formula	space group	system	theory	cell volume per atom [Å3/atom]	observed
3C-SiC	F-43m	under 15 GPa pressure	r²SCAN	9.8	SiC (F-43m) at ambient pressure: volume = 10.35 Å³/atom (diffraction)
HfCuGeAs	P4/nmm	-	r²SCAN+rVV10	16.2	-
B1 LaP	-	+0.75% uniaxial deformation along [001]	MACE-MPA-0 (machine-learned potential)	27.9	unstrained LaP (Fm-3m): volume = 27.18 Å³/atom (diffraction)
AlB2N3	I-4m2	-	MACE-MPA-0+D3(BJ) (machine-learned potential)	7.2	-
RbFe2Cl7	P2_1	-	PBE	37.0	-
La2MnRuGa2	P-4m2	-	r²SCAN	22.7	-
K2PdBr2F2	Cm	-	r²SCAN	24.9	-
β-Sn	I4_1/amd	-	PBE	28.3	volume = 27.05 Å³/atom (diffraction)
YOs2O6	P2_1/m	-	r²SCAN	11.6	-
La3ONS2	C2/m	-	r²SCAN	23.1	-
SrAg2Se2	P-3m1	-	r²SCAN+rVV10	24.4	-
MgP2O6	P43212	-	r²SCAN	13.8	-